We ran HSE06 hybrid DFT on CuGa4AlTe8 (P-42m, #111) (-1.5% axial strain in the [001] direction) and found that its onset of strong absorption (10 per μm) is 2.377 eV, its reflectance at 589 nm is 28.28 %, its refractive index at 589 nm is 3.236, its extinction coefficient at 589 nm is 0.325, its refractive index at 193 nm is 1.856 and its extinction coefficient at 193 nm is 2.423.
Experiment gives Pd3Pb (Pm-3m) a formation enthalpy of -118 kJ/mol, or -0.307 eV per atom (by direct synthesis calorimetry). We ran r2SCAN0 on Cu3Au-type Pd3Pb and found that its formation energy is -0.49 eV per atom.
When BaCa2P2 (P-3m1, #164) (T/K = 600) is calculated with r2SCAN+rVV10, the lattice thermal conductivity within one 100 nm grain (a) is 1.7 W/(m K), the lattice thermal conductivity within one 100 nm grain (b) is 1.7 W/(m K) and the lattice thermal conductivity within one 100 nm grain (c) is 1.2 W/(m K).
When KMgRhCl6 (P312, #149) is calculated with BEEF-vdW (remark: doubtful), the electron effective mass is 3.71 electron masses.
When platinum incorporated on the ruthenium sublattice in TiRu4Al3 (I4/mmm, #139) (1-in-16 replacement) is calculated with HSE06 hybrid DFT, the density of states within about 0.4 eV of the Fermi level is 0.464 states/eV per atom.
When URu3B2 (P6/mmm, #191) is calculated with r2SCAN meta-GGA (remark: has imaginary modes; without LO-TO splitting), the highest zone-center phonon is 659 cm⁻¹.
When C on Bi's site in Sr4BiI5 (C2/m) is calculated with r2SCAN+rVV10 with HSE06 band edges (remark: further charges may be stable), the emission width at 300 K (electron capture at charge 0) is 0.35 eV.
When CaV(BO3)2 (P-1) (at 300 K) is calculated with r2SCAN+U, the lattice thermal conductivity (a) is 10 W/(m K), the lattice thermal conductivity (b) is 10 W/(m K) and the lattice thermal conductivity (c) is 6.5 W/(m K).
When Se2S (C2, #5) (temperature: 600, bands: hse06, carriers: holes, doping: 19) is calculated with AMSET without the carriers' screening of phonons (r2SCAN's bands fitted to HSE06's, with spin-orbit coupling), the rate at which polar phonons scatter holes in the pure crystal at 600 K is 39.4 per ps and the Seebeck coefficient with 10¹⁹ holes per cm³ at 600 K by AMSET is 501 μV/K.
We ran HSE06 hybrid DFT on LiInMn2Sn2 (Imma, #74) and found that its volume is 22.5 Å³ per atom.
As measured, unstrained SeO2 (P42/mbc) has a refractive index of 1.76 (at 589 nm). When β-SeO2 (Pmc21) (+1.6% biaxial strain in the (001) plane, other dimensions held) is calculated with G0W0+BSE, the binding energy of the lowest direct exciton is 1.020 eV, the energy of the lowest bright exciton is 4.764 eV and the refractive index at 589 nm with excitons is 2.088.
When keutschite (AgCu2AsS4) is calculated with HSE06 hybrid DFT, the formation energy is -0.26 eV per atom.
We ran HSE06 hybrid DFT on Sr2EuFeO5 (Fmmm, #69) and found that its theoretical least direct gap is 2.20 eV.
When Co2MnSe4 (Fd-3m, #227) is calculated with r2SCAN meta-GGA, the mean on site force constant (Co) is 210 N/m, the mean on site force constant (Mn) is 118 N/m and the mean on site force constant (Se) is 156 N/m.
We ran r2SCAN meta-GGA on La3TaO7 (Cmmm, #65) (remark: has imaginary modes; without LO-TO splitting) and found that its highest zone-center phonon is 714 cm⁻¹.
We ran DFT (PBEsol) on CdAlPSe (R3m, #160) and found that its formation energy is -0.52 eV per atom.
When phenakite-type FLiBe (T/K = 300) is calculated with r2SCAN meta-GGA, the lattice thermal conductivity within one 100 nm grain (a) is 2.5 W/(m K), the lattice thermal conductivity within one 100 nm grain (b) is 2.5 W/(m K) and the lattice thermal conductivity within one 100 nm grain (c) is 3.4 W/(m K).
When hexagonal close-packed lutetium (+1.5% axial strain along [11-20] at fixed cross-section) is calculated with DFT (PBEsol), the lowest optical phonon at the zone centre (negative if imaginary) is 72.78 cm⁻¹.
When Dy3WO6(BO3) (P6_3, #173) is calculated with r2SCAN meta-GGA, the strongest Raman line is 843 cm-1, the strongest Raman line percent of area is 25, the strongest Raman line efficiency is 120 ×10⁻⁹ per cm per sr, the total Raman efficiency is 490 ×10⁻⁹ per cm per sr and the mean electronic permittivity is 4.12.
When amorphous Fe-B-Ta (24 at.% B and 20 at.% Ta, balance Fe) is calculated with r2SCAN meta-GGA (remark: a learned potential made the glass), the density is 10.2 g/cm³.
When Pb5Hg2S6Se (Imm2) is calculated with PET-OMat-S (machine-learned potential), the volume is 34.1 Å³ per atom.
We ran r2SCAN meta-GGA on Co2HfGa (P4/mmm, #123) and found that its sizes of spin moments (with spin-orbit coupling, Co) is 0.83 μB, its sizes of spin moments (with spin-orbit coupling, Hf) is 0.19 μB and its net spin moment (with spin-orbit coupling) is 1.05 μB per formula unit.
We ran r2SCAN with HSE06 band edges on crystalline TaZrN2/HfO2 (remark: a learned potential made the glass; doubtful) and found that its hole barrier is 3.803 eV.
We ran MS0 on Sc4AsS3 (I4/mmm, #139) and found that its density of states within about 0.4 eV of the Fermi level is 0.455 states/eV per atom.
When a ReO3-type ScF3(100)/tetragonal SnF4(001) junction is calculated with r2SCAN+rVV10, the work of separation is 0.731 J/m², the shortest distance across is 2.00 Å and the interface dipole is -0.467 eV.
We ran r2SCAN meta-GGA on GdCo2Si2 (I4/mmm) and found that its resistivity times mean free path along worst axis is 22.4 ×10⁻¹⁶ Ω m².
We ran r2SCAN with spin–orbit coupling on RbTlGa2F8 (I-4, #82) and found that its valence spin splitting is 2 meV, its conduction spin splitting is 7 meV and its conduction spin splitting coefficient α is 0.15 eV Å.
We ran r2SCAN+U on Mg2FeTaO6 (P21/m) and found that its mean Bader charge (Mg) is 1.77 e, its mean Bader charge (Fe) is 1.95 e, its mean Bader charge (Ta) is 3.00 e and its mean Bader charge (O) is -1.41 e.
We ran rVV10 on Ba2ZrS4 (I4/mmm) and found that its formation energy is -2.03 eV per atom.
When Ag4ZrS4 (I-42m, #121) is calculated with r2SCAN shifted to the HSE06 gap, the refractive index at long wavelengths is 2.49, the electronic permittivity is 6.21, the refractive index at 589 nm is 2.67, the birefringence at long wavelengths is 0.067, the birefringence at 589 nm is 0.070 and the onset of direct absorption at 1 per μm is 2.88 eV.
We ran r2SCAN meta-GGA on MoRh6Si (P4/mmm, #123) and found that its density is 11.27 g/cm³, its mean distance to the nearest neighbour is 2.676 Å, its lattice constant a is 5.358 Å, its lattice constant c is 3.806 Å and its mean distance from the Si site to its 12 nearest neighbours is 2.685 Å.
When silver sulfate (Ag2SO4) (Fd-3m, #227) is calculated with r2SCAN shifted to the HSE06 gap, the onset of direct absorption at 10 per μm is 4.81 eV, the direct absorption at 589 nm is 0.00 per μm and the efficiency of an ideal solar cell 0.5 μm thick by direct absorption is 0.2 %.